Calculated properties

* PtPdSe₂S₂, atomically thin sheet, uniaxially strained by +2.25% along a shortest lattice vector: optB88-vdW calculated smallest direct gap 1.228 eV
* orthorhombic intermetallic Co₂Ni₃Zn₅ in C222₁: r2SCAN maximum local magnetic moment 1.78 μB, net magnetization 0.00 T, absolute DOS spin polarization at EF 0.0 %, energy advantage of parallel spin alignment over the best alternative arrangement -8 meV per magnetic atom
* rhombohedral La₂CaSi₂Te₂ in R3̄m: r2SCAN mass density 5.31 g/cm3, energy relative to competing phases 12 meV atom⁻¹, cohesive energy Ec 4.81 eV/atom, electronic density of states at the Fermi level N(EF) 0.28 per eV per atom
* cubic cesium hafnium chloride (Cs₂HfCl₆) in Fm3̄m: r2SCAN mass density 3.78 g/cm3, energy relative to competing phases -69 meV atom⁻¹, cohesive energy Ec 4.07 eV/atom; vs observed: density 3.9 g/cm³ (single crystal)
* trigonal ScKP₂O₆ in P3̄1c: r2SCAN mass density 2.93 g/cm3, cohesive energy Ec 5.63 eV/atom
* rhombohedral intermetallic Co₉Ni in R3̄m: r2SCAN maximum local magnetic moment 1.95 μB, net magnetization 1.86 T, absolute DOS spin polarization at EF 67 %, energy advantage of parallel spin alignment over the best alternative arrangement 39 meV per magnetic atom
* trigonal Ba₂SeF₂ in P3̄m1: r2SCANh calculated band gap Eg 3.92 eV
* ceria (CeO2) in Fm-3m, +2% biaxial strain in the (001) plane: PBEsol (remark: without LO-TO splitting) highest optical phonon frequency at Γ 446 1/cm; vs observed: unstrained CeO2 (cubic fluorite, Fm-3m): highest zone-centre phonon 464 cm⁻¹ (ceramic, 300 K, Raman scattering)